Simulation summary

orthorhombic NiCoMo2 in Pmmm, no. 47 by PBEsol -> room-temperature resistivity 11.7 μΩ cm
hexagonal Mo2TiCN2 in P-6m2, no. 187 by r2SCAN -> room-temperature resistivity 31.0 μΩ cm
tetragonal RuLaSi in P4/nmm, no. 129 by PBEsol -> room-temperature resistivity 44.1 μΩ cm
trigonal Nb2Si in P-3m1, no. 164 by PBEsol -> room-temperature resistivity 16.9 μΩ cm
CaF2-type Ga2Pt, (110)-plane biaxial strain: -1% by PBEsol -> room-temperature resistivity 11.1 μΩ cm; vs measured: unstrained Ga2Pt (Fm-3m): resistivity = 19.05 μΩ cm (single crystal, 293 K, four-probe)
hcp silver, (0001)-plane biaxial strain: -0.5% by PBEsol -> room-temperature resistivity 1.9 μΩ cm; vs measured: unstrained Ag (Fm-3m): resistivity = 1.63 μΩ cm (293 K)
Ti2CGe MAX phase in P6_3/mmc, no. 194, uniaxial strain ε = +0.75% along [0001] by PBEsol -> room-temperature resistivity 15.9 μΩ cm; vs measured: unstrained Ti2CGe (211 MAX phase, P63/mmc): resistivity = 30 μΩ cm (300 K)
tetragonal Re2TaTi in P4mm, no. 99 by PBEsol -> room-temperature resistivity 8.8 μΩ cm
rock-salt YS in Fm-3m by PBEsol -> room-temperature resistivity 19.6 μΩ cm
tetragonal Al5NiSc in P4/mmm, no. 123 by r2SCAN -> room-temperature resistivity 9.7 μΩ cm
AlB2-type scandium diboride in P6/mmm, no. 191 by r2SCAN -> room-temperature resistivity 8.8 μΩ cm; vs measured: resistivity = 55 μΩ cm (293 K, approximate, read from a figure)
TiWN2 in P-6m2 by PBEsol (remark: doubtful) -> room-temperature resistivity 29.6 μΩ cm